Task: estimate the PBEsol+DMFT result for La2TiZnBiAsO2 [I212121].
Answer: Sommerfeld constant 16.968 mJ/(mol K²)

Task: estimate the PBEsol+DMFT result for the (110) face of Co4Ni3 [Immm, no. 71] (thickness t = 4.0 Å).
Answer: Sommerfeld constant 200.97 mJ/(mol K²)

Q: What does PBEsol+DMFT give for ScPdGa [P-62m]?
A: The Sommerfeld constant is 5.523 mJ/(mol K²).

Task: estimate the PBEsol+DMFT result for TaVSi6C8 [Pm, no. 6] (-1.5% strain applied along the [100] axis).
Answer: Sommerfeld constant 23.79 mJ/(mol K²)

Q: What does PBEsol+DMFT give for NbW2Si6 [C222, no. 21]?
A: The Sommerfeld constant is 4.986 mJ/(mol K²).

Task: estimate the PBEsol+DMFT result for Cu2CdVS2Se2 [Fmm2, no. 42].
Answer: Sommerfeld constant 37.480 mJ/(mol K²)

Q: What does PBEsol+DMFT give for MoAl [Pmma, no. 51]?
A: The Sommerfeld constant is 2.912 mJ/(mol K²).

Task: estimate the PBEsol+DMFT result for CaFe2Si2 [I4/mmm, no. 139].
Answer: Sommerfeld constant 45.310 mJ/(mol K²)

Q: What does PBEsol+DMFT give for the (010) face of BaFeN3 [C2/m, no. 12] (thickness t = 4.4 Å)?
A: The Sommerfeld constant is 27.250 mJ/(mol K²).

Q: What does PBEsol+DMFT give for NbC2 (niobium dicarbide) [P6_3/mmc, no. 194]?
A: The Sommerfeld constant is 2.517 mJ/(mol K²).

Task: estimate the PBEsol+DMFT result for D019 Ni3Sn.
Answer: Sommerfeld constant 7.272 mJ/(mol K²)
Experiment gives Ni3Sn (P63/mmc) a Sommerfeld coefficient of 9 mJ/(mol K²) (from the heat capacity, on a polycrystal).

Q: What does PBEsol+DMFT give for NbVW2 [Cmmm]?
A: The Sommerfeld constant is 7.948 mJ/(mol K²).

Task: estimate the PBEsol+DMFT result for RuAl2 [I4/mmm, no. 139].
Answer: Sommerfeld constant 0.657 mJ/(mol K²)

Task: estimate the PBEsol+DMFT result for Sc4TaNbCo6 [I4/mmm, no. 139].
Answer: Sommerfeld constant 52.37 mJ/(mol K²)

Task: estimate the PBEsol+DMFT result for YHfFe2CGe2 [Cm, no. 8].
Answer: Sommerfeld constant 10.787 mJ/(mol K²)

Q: What does PBEsol+DMFT give for V4FeIr5 [P4/mmm, no. 123]?
A: The Sommerfeld constant is 57.50 mJ/(mol K²).

Task: estimate the PBEsol+DMFT result for the (0001) surface of NbMo6 [R-3m] (12.7 Å film).
Answer: Sommerfeld constant 21.896 mJ/(mol K²)

Q: What does PBEsol+DMFT give for the (10-10) face of TiCoAl [P-62m, no. 189] (thickness t = 8.0 Å)?
A: The Sommerfeld constant is 9.255 mJ/(mol K²).

Task: estimate the PBEsol+DMFT result for Ta3V2CN4 [P3m1, no. 156].
Answer: Sommerfeld constant 8.58 mJ/(mol K²)

Q: What does PBEsol+DMFT give for CaLaFe4Ge4 [P4/mmm, no. 123]?
A: The Sommerfeld constant is 50.35 mJ/(mol K²).

Q: What does PBEsol+DMFT give for CrIr3 [Pm-3m, no. 221] (under biaxial strain of +1.5% in the (110) plane, other dimensions fixed)?
A: The Sommerfeld constant is 19.904 mJ/(mol K²).

Task: estimate the PBEsol+DMFT result for V4PbC2As [P-6m2, no. 187] (lattice parameters set to V4GaC2As values).
Answer: Sommerfeld constant 12.680 mJ/(mol K²)

Q: What does PBEsol+DMFT give for Zr3RhPd2Al3 [P-62m, no. 189]?
A: The Sommerfeld constant is 16.308 mJ/(mol K²).

Task: estimate the PBEsol+DMFT result for Ru2PO5 [I4_1/amd, no. 141].
Answer: Sommerfeld constant 2.536 mJ/(mol K²)